DFT results

[HSE] AlCl3F6 [R-3]: εs = 12.2
[r2SCAN+rVV10] KBaP [P63/mmc]: mass density = 3.72 g/cm^3, decomposition energy (negative if stable) = -42 meV atom⁻¹, cohesive energy Ec = 3.14 eV atom⁻¹
[PBE+D3(BJ)] wurtzite InAs [P6_3mc]: lowest zone-center optical phonon frequency (negative if imaginary) = 36.31 cm-1
[PET-MAD-S 1.6 (machine-learned potential)] Ge2SiC [P-4m2], -3% uniaxial strain along [001], other dimensions held: E_strain = 9.816 meV atom⁻¹, uniaxial stress (+ tensile, − compressive) = -6.481 GPa
[r²SCAN] Li4NH [R-3m]: average volume per atom = 10.5 A^3/atom [experimental value: Li4NH (I41/a): volume 9.79 Å³/atom (293 K, diffraction)]
[MACE-MPA-0 (machine-learned potential)] AgLa [Pm-3m]: Voigt–Reuss–Hill shear modulus = 16.33 GPa, VRH Young's modulus = 44.00 GPa, elastic stiffness coefficient c11 = 62.03 GPa, elastic stiffness coefficient c12 = 41.14 GPa, elastic stiffness coefficient c44 = 22.03 GPa, ν_VRH = 0.347 [experimental value: C11 60.3 GPa (270 K, elastic constant measurement), C12 43.2 GPa (270 K, elastic constant measurement), C44 20.9 GPa (270 K, elastic constant measurement)]
[PET-OMAD-S (machine-learned potential)] Hf2Au [I4/mmm]: ΔEf = -0.45 eV atom⁻¹
[r²SCAN] LaH3 [P6_3cm]: average volume per atom = 12.2 A^3/atom
[GGA-PBEsol] CsCl-type RuSi [Pm-3m], uniaxially strained by -0.75% along [110]: average volume per atom = 12.3 A^3/atom
[MACE-MPA-0 (machine-learned potential)] Na3Li5O4 [P-43m]: ΔEf = -1.56 eV atom⁻¹
[r²SCAN] LaSn [Cmcm]: average volume per atom = 32.4 A^3/atom
[r2SCAN+U] Co2Ta4O13 [C2/m]: calculated lowest direct bandgap = 1.66 eV